With r²SCAN+rVV10, we obtain for C30H24N4O2 in P1 a distance to the next valence band of 0.47 eV.
Calculations on Au2 Ba8 Pt3 in C2/m with r²SCAN (remark: metallic, and in good metals electrons carry most of the heat) yield a bulk over shear modulus of 2.86, a longitudinal sound speed of 2.28 km/s, a transverse sound speed of 1.11 km/s, a mean sound speed of 1.25 km/s, a Debye temperature of 106 K and a minimum lattice thermal conductivity of 0.20 W/(m K).
With PET-OMAD-S (machine-learned potential), we obtain for Mg1 Pb3 S5 Sn1 in R3m (-3.6% [0001] uniaxial strain, lateral dimensions fixed) (remark: without LO-TO splitting) a top optical phonon of 284 cm-1.
With HSE06, we obtain for Ga19 Nb4 O40 P1 Zn1 in P1 a calculated band gap of 1.8 eV.
With r²SCAN, we obtain for WNiB2 in Pnma an energy of formation of -0.3 eV/atom.
With r²SCAN+rVV10, we obtain for S5 Te2 in P42/nmc a net moment of 0.0 μB/atom.
Calculations on a-GeSiAsTe (atomic ratio Ge:Si:As:Te = 11:11:30:48) with r²SCAN+rVV10 (remark: a learned potential made the glass) yield an electronic dielectric constant of 12.6 and a static dielectric constant of 17.6.
Calculations on F3 Ge1 In1 in P21/m with r²SCAN + SOC yield a valence spin splitting of 0.00 meV, a valence spin splitting coefficient α of 0.00 eV Å, a conduction spin splitting of 0.00 meV and a conduction spin splitting coefficient α of 0.00 eV Å.
Calculations on the N_O defect in bismuth oxyselenide (Bi2O2Se) in C2/c with r²SCAN+rVV10 with HSE06 band edges (remark: further charges may be stable) yield a transition level above valence band (+3/+1) of 0.62 eV, a transition level below conduction band (+3/+1) of 0.99 eV, a transition level above valence band (+1/-1) of 0.78 eV and a transition level below conduction band (+1/-1) of 0.83 eV.
With HSE06, we obtain for Na3PuO4 in Fmmm (+3.6% biaxial strain in the (001) plane, other dimensions held) (remark: doubtful) a calculated band gap of 0.0 eV.
Calculations on Rh1 Sc2 Si2 in P4/mbm with r²SCAN yield an energy of formation of -1.0 eV/atom.
With r²SCAN with HSE06 band edges, we obtain for the N_i defect in In1 Mg2 N4 P1 in Pmn21 (assuming phase equilibrium with the bulk decomposition products) a formation energy with Fermi level at valence band top (charge +2) of 1.59 eV, a formation energy with Fermi level at valence band top (charge +1) of 2.13 eV, a formation energy with Fermi level at valence band top (charge 0) of 3.26 eV and a formation energy with Fermi level at valence band top (charge -1) of 5.72 eV.
Calculations on BaSnS2 in P21/c with r²SCAN+rVV10 yield a field gradient Vzz (Ba) of 8.55 ×10²¹ V/m², a field gradient's asymmetry (Ba) of 0.30, a quadrupole coupling size (Ba) of 48.8 MHz, a highest NQR line (Ba) of 24.7 MHz, a field gradient Vzz (Sn) of -18.6 ×10²¹ V/m² and a field gradient's asymmetry (Sn) of 0.32.
Calculations on Ge2 Mn1 Ru1 Sr1 in I-4m2 with r²SCAN yield a magnetisation of 0.35 T and a spin polarisation at Fermi level of -25 %.
With DD-RSH-CAM, we obtain for hexalithium uranate (Li6UO6) in R-3m (+1% uniaxial strain parallel to [1-100]) a calculated band gap of 6.6 eV.
Calculations on B4 C16 Mo1 N16 Zn1 in P-3m1 with r²SCAN+rVV10 yield a shear modulus of 9 GPa and a Young's modulus of 23 GPa.
Calculations on Ge2 Rh1 Zr2 in P4/mbm with r²SCAN yield an interband ε2 (3 eV) of 17 and an interband ε2 (5 eV) of 12.
With r²SCAN+rVV10, we obtain for Na1 Rb1 Sb2 Zn2 in P-3m1 a gap slope with pressure of 19.4 meV/GPa, a calculated gap slope with log volume of -0.47 eV, a calculated least direct gap slope with log volume of -0.51 eV and a hydrostatic bulk modulus of 24.2 GPa.
Calculations on Ga1 Rh1 Ti2 in F-43m with r²SCAN yield a permittivity at 633 nm (ε1) of 16 and a permittivity at 633 nm (ε2) of 30.
Calculations on Ba4 Ca1 Sr3 in C2/m with r²SCAN yield a mean Bader basin volume (Ba) of 57.0 Å³, a mean Bader basin volume (Sr) of 58.8 Å³ and a mean Bader basin volume (Ca) of 77.9 Å³.
Calculations on Hg2 S1 Se1 in P-4m2 with HSE06 yield a volume of 28 Å³/atom.
With r²SCAN-L, we obtain for Na1 S1 Se1 Y1 in Cmmm a volume of 24 Å³/atom.
With r²SCAN+rVV10, we obtain for the Mg4Ta2O9(0001)/tetragonal germanium dioxide (101) interface a shortest distance across of 2.03 Å.
Calculations on Br6 Nb1 Rb2 in I4/mmm with r²SCAN+rVV10 yield a net moment of 0.0 μB/atom.
Calculations on (NH4)2Zn5(HPO3)6·4H2O in P-1 with r²SCAN+rVV10 yield a hole density of states mass of 13 m_e, an effective density of valence states at 300 K of 1.2e+21 per cm³ and a distance to the next valence band of 0.00 eV.
Calculations on Y2Cu2In3 in C2/m with r²SCAN yield a shear modulus of 42.2 GPa, a Young's modulus of 107 GPa, a Poisson ratio of 0.27, a density of 7.21 g/cm³, a hydrostatic bulk modulus of 79.2 GPa and a universal anisotropy index of 0.36.
Calculations on PdSbS in Pca21 with HSE06 yield a calculated band gap of 0.0 eV.
Calculations on the Sc_Zr defect in caesium hexafluorozirconate (Cs2ZrF6) in P-3m1 with r²SCAN with HSE06 band edges (remark: further charges may be stable) yield a transition level above valence band (0/-1) of 3.52 eV and a transition level below conduction band (0/-1) of 5.69 eV.
Calculations on strontium metatantalate (SrTa2O6) in P-31m with HSE06 yield a calculated least direct gap of 6.10 eV, a calculated band gap with spin-orbit coupling of 6.06 eV, a density of 6.96 g/cm³ and an energy above competing phases of 16 meV/atom. In the lab, SrTa2O6 (Pnma) shows a band gap of 4.4 eV (powder, diffuse-reflection absorption spectroscopy). In the lab, SrTa2O6 (orthorhombic, Pnma) shows a band gap of 4.4 eV.
With LDA, we obtain for Co1 Ga5 Ir6 in Immm (remark: doubtful: it includes the strain energy of another functional's geometry) an energy of formation of -0.3 eV/atom.
With r²SCAN+rVV10, we obtain for F-43m GaAs(110) on Fdd2 Au2O3(110) a shortest distance across of 1.82 Å.
With r²SCAN, we obtain for Cs1 O4 Pb1 Ta1 in P21/m a r2SCAN gap without the coupling of 3.68 eV.